Experiments find that Bi2S2O9 (P-1, 78 atoms per cell, diffraction) has a unit cell volume of 1052 Å³.
Experiment gives Al3P2H14O15F3 (P-1, 74 atoms per cell, diffraction) a unit cell volume of 645.6 Å³.
Experiment gives Ag2CaV4O12 (P4/nbm, Z = 2, powder diffraction) a unit cell volume of 542.1 Å³.
Experiments find that EuAg5 (P6/mmm, 6 atoms per cell, diffraction) has a unit cell volume of 127 Å³.
Experiment gives C4HO3N7 (P21/c, Z = 4, 298 K, diffraction) a unit cell volume of 773.9 Å³.
Experiments find that Cu2ZnGeS4 (I-4, Z = 2, X-ray diffraction) has a unit cell volume of 299.9 Å³.
Experiment gives K3IO5 (P4/ncc, 36 atoms per cell, diffraction) a unit cell volume of 636.3 Å³.
Experiment gives CdAu (P31m, Z = 9, diffraction) a unit cell volume of 329.8 Å³.
Experiment gives FePH4O6 (Pbca, Z = 8, diffraction) a unit cell volume of 871.8 Å³.
Experiments find that LiGaTe2 (chalcopyrite, I-42d, 16 atoms per cell, 300 K, powder XRD) has a unit cell volume of 470 Å³.
Experiment gives Sc11Ir4 (Fm-3m, Z = 8, diffraction) a unit cell volume of 2379 Å³.
Experiments find that SiP2O7 (P21/c, Z = 4, diffraction) has a unit cell volume of 435.3 Å³.
Experiments find that SrCl2 (Fm-3m, Z = 4, diffraction) has a unit cell volume of 343 Å³.
Experiments find that MnSbPd2 (Fm-3m, Z = 4, diffraction) has a unit cell volume of 265.1 Å³.
Experiments find that YAs (NaCl structure, Fm-3m, 8 atoms per cell) has a unit cell volume of 194.7 Å³.
Experiment gives CuFeO2 (delafossite, R-3m, hexagonal axes, 12 atoms per cell) a unit cell volume of 136.9 Å³.